Calculated properties

We ran r2SCAN on Gd2CCl (R-3m) and found that its formation enthalpy is -1.3 eV atom⁻¹.
We ran r2SCAN+rVV10 on Ba₂As₂Se₅ (P2₁) and found that its volume is 29 Å³/atom. Measurements on it find a volume of 29.21 Å³/atom (293 K, diffraction).
We ran r2SCAN+rVV10 on NaBeCl₃ (P-1) and found that its average QTAIM charge of Na is 0.89 e, its average QTAIM charge of Be is 1.72 e and its average QTAIM charge of Cl is -0.87 e.
We ran r2SCAN on SrRu₃O₉ (C2/m) and found that its calculated density is 5.43 g/cm³, its signed distance to the hull of all other phases (positive above) is 157 meV atom⁻¹, its E_coh is 4.83 eV atom⁻¹ and its Fermi-level density of states is 0.48 per eV per atom.